Calculated properties

V2IrPd (space group Pmmn); r2SCAN; volume: 14 Å³/atom
BaAl2SnO6 (space group P4/mmm); TASK; calculated smallest direct gap: 0.359 eV
MnFe5Ni6 (space group Cmmm); r2SCAN; formation energy: -0.1 eV/atom
Au3PSe4 (space group Pmn21); HSE06; calculated smallest direct gap: 1.412 eV
CaPd4Sn6 (space group I-42m); r2SCAN; nearest neighbours (Pd–Sn): 2.64 Å; nearest neighbours (Ca–Pd): 3.18 Å
Co13Ir3 (space group P4/mmm); PBEsol (remark: doubtful: it relaxed to a cell whose proportions differ from the given one's by over 8%); volume: 11 Å³/atom
TiAl2 (space group Cmmm); r2SCAN; shear modulus: 89.8 GPa; Young's modulus: 215 GPa; Poisson ratio: 0.20; density: 3.59 g/cm³; hydrostatic bulk modulus: 118 GPa; universal anisotropy index: 0.15; vs measured: TiAl2 (I41/amd): density = 3.512 g/cm³ (X-ray density)
α-magnesium orthogermanate, ion: Cu, by: interstitial, directions: 1; a search for hops corrected in HSE06 (with a learned potential, which alone relaxed some or all structures); migration barrier for interstitial Cu along the easiest path, by HSE06: 1.125 eV
Nb(100) on SnO2(110), lattice match 2; r2SCAN+rVV10 with HSE06 band edges (remark: this method failed a lab check: a barrier's change between two metals on one substrate); electron barrier: -0.360 eV; hole barrier: 3.21 eV
Li2PbNpCl8 (space group P-1); r2SCAN+rVV10; mean electron effective mass: 43.00 m_e
Ag2RuF6 (space group P42/mnm); r2SCAN; hole mass (in the ab plane): 10 m_e; hole mass (along c): 2.4 m_e
iron ludwigite (Fe3O2(BO3)) (space group Pbam); r2SCAN+U; net magnetic moment: 0.0 μB/atom
FeCl2F6 (space group R-3); optB88-vdW+SOC (remark: doubtful: the average over energy may be far from the value at the Fermi level itself, and can even change the other way); density of states within about 0.2 eV of the Fermi level: 0.558 states/eV per atom
C18H14Cl2N2Zn (space group P-1); r2SCAN+rVV10 shifted to the HSE06 gap; onset of direct absorption at 1 per μm: 3.77 eV; calculated onset above band gap: 0.09 eV; onset of direct absorption at 10 per μm: 3.89 eV; direct absorption at 589 nm: 0.00 per μm; efficiency of an ideal solar cell 0.5 μm thick by direct absorption: 0.4 %
Ru4CuAl5 (space group P4/m); HSE06 (remark: doubtful: it includes the strain energy of another functional's geometry); formation energy: -0.9 eV/atom
LaSn2 (space group Fd-3m); PBEsol; bulk modulus: 58 GPa
Sr2Al2GeO7 (space group P21), hole carriers; HSE06 + spin-orbit coupling (remark: The holes are so heavy that they may hop rather than move in bands, which the calculation assumes); Seebeck coefficient at 300 K (doping 1e+18 per cm³): 716 μV/K; Seebeck coefficient at 300 K (doping 1e+19 per cm³): 518 μV/K; Seebeck coefficient at 300 K (doping 1e+20 per cm³): 322 μV/K; Seebeck coefficient at 300 K (doping 1e+21 per cm³): 139 μV/K
iodosyl sulfate (space group C2/c); r2SCAN+rVV10; volume: 16 Å³/atom
C12H10Co2O11S2 (space group C2/c); r2SCAN+rVV10 shifted to the HSE06 gap; onset of direct absorption at 1 per μm: 3.50 eV; calculated onset above band gap: 0.09 eV; onset of direct absorption at 10 per μm: 4.16 eV; direct absorption at 589 nm: 0.00 per μm; efficiency of an ideal solar cell 0.5 μm thick by direct absorption: 1.2 %
cadmium antimonide (space group Pbca); BEEF-vdW; volume: 31 Å³/atom; vs measured: volume = 28.46 Å³/atom (diffraction)
PtZnGe (space group F-43m); r2SCAN; elastic constant (C11): 146 GPa; elastic constant (C12): 126 GPa; elastic constant (C44): 22.2 GPa
Sr2Cu2In (space group Immm); r2SCAN; elastic constant (C44): 20.8 GPa; elastic constant (C55): 24.1 GPa; elastic constant (C66): 28.5 GPa
2H-copper indium oxide (space group P63/mmc), at 600 kelvin; r2SCAN; lattice thermal conductivity within one 100 nm grain (a): 6.3 W/(m K); lattice thermal conductivity within one 100 nm grain (b): 6.3 W/(m K); lattice thermal conductivity within one 100 nm grain (c): 10 W/(m K)
CuMgSi4O10 (space group P4/ncc); r2SCAN+U; energy above hull: 55 meV/atom; density: 3.17 g/cm³